Simulation summary

formula & space group & case & method & remark & transverse speed of sound in a polycrystal [km/s] & elastic Debye temperature [K] & experiment \\
\hline
ZrTiPbO2 & Cmcm & - & MACE-MPA-0 (machine-learned potential) & - & 1.345 & 182.6 & - \\
TeSe & C2 & - & PET-OMAD-S (machine-learned potential) & - & 1.983 & 214.6 & - \\
TaTi$_{3}$Ru$_{2}$Rh$_{2}$Co$_{4}$Al$_{4}$ & Fmm2 & - & PET-OMat-S (machine-learned potential) & - & 3.132 & 438.0 & - \\
FrRhF$_{6}$ & R$\bar{3}$ & - & GGA-PBEsol & - & 0.965 & 121.1 & - \\
ordered Ge$_{0.1}$Si$_{0.9}$ & R3m & - & GGA-PBEsol & - & 4.772 & 576.9 & - \\
Al$_{2}$SiO$_{5}$ & Cmcm & - & HSE06 & - & 5.946 & 941.4 & Al2SiO5 (Pnma): Debye temperature = 809 K (single crystal, from elastic constants, mean sound speed from measured single-crystal elastic constants); Al2SiO5 (andalusite, Pnnm): transverse speed of sound = 5.611 km/s (single crystal, 298 K, Hill average from single-crystal elastic constants, Brillouin scattering) \\
Li$_{2}$PbCl$_{4}$ & C2/m & - & GGA-PBEsol & - & 1.324 & 149.1 & - \\
Cs$_{2}$CdPbO$_{4}$ & P$\bar{1}$ & - & MACE-MPA-0 (machine-learned potential) & - & 1.983 & 248.9 & - \\
SrMgMnPt2 & I-4m2 & - & GGA-PBEsol & not the ground state & 1.910 & 234.1 & - \\
MgZnCdSe$_{2}$Te & Cmc2$_{1}$ & - & MACE-MPA-0 (machine-learned potential) & - & 1.961 & 212.8 & - \\
AuCuInGaTeSe3 & P1 & - & PET-OMat-S (machine-learned potential) & - & 1.602 & 178.7 & - \\
Co$_{3}$NiPt$_{4}$ & I4/mmm & - & EAM (force field) & - & 1.968 & 282.3 & - \\
RuWO$_{4}$ & Cmmm & periodic 1/1 multilayer & WC & - & 3.482 & 525.7 & - \\
Rh$_{10}$NiPt & I4/mmm & - & SevenNet-l3i5 (machine-learned potential) & - & 2.723 & 376.6 & - \\
SrCa$_{2}$O$_{3}$ & Immm & - & GGA-PBEsol & - & 2.644 & 355.5 & - \\
MnReAl$_{10}$ & Imm2 & - & HSE06 & - & 3.955 & 538.0 & - \\
Cu$_{2}$CaGeTe$_{4}$ & Aem2 & - & MACE-MPA-0 (machine-learned potential) & - & 1.627 & 174.8 & - \\
Mg$_{3}$MnN$_{2}$O & P4/mmm & - & r²SCAN & - & 5.054 & 749.4 & - \\
ZnSnSbP & Cc & - & PET-OMAD-S (machine-learned potential) & - & 2.256 & 252.5 & - \\
Ca4Ga8Sn3Ge & I4/mmm & - & PET-MAD-S 1.6 (machine-learned potential) & - & 2.168 & 256.7 & - \\
CaZnGa$_{4}$O$_{8}$ & F$\bar{4}$3m & - & GGA-PBEsol & - & 3.103 & 466.0 & - \\
Ni$_{4}$Cu$_{3}$ & R3 & - & GGA-PBEsol & - & 2.969 & 448.9 & - \\
Mn$_{2}$FeCoHfZrSi$_{4}$ & P2 & - & PET-OMat-S (machine-learned potential) & - & 3.269 & 450.7 & - \\